Calculations on LuCuSn (P6₃mc, hexagonal) with MS0 yield a theoretical Eg of 0.00 eV. With HISS, we obtain for GaV4S8 (F-43m) (on the r2SCAN structure) a theoretical Eg of 0.00 eV. Measurements on it find a band gap of 0.26 eV (cubic lacunar spinel, single crystal, 300 K, infrared reflectivity). With DFT-HSE06, we obtain for TlIn₂UTe₄ (P2/m, monoclinic) a theoretical Eg of 0.00 eV. With DFT-HSE06, we obtain for YCuS₂ (I4̄2d, tetragonal) a theoretical Eg of 2.41 eV.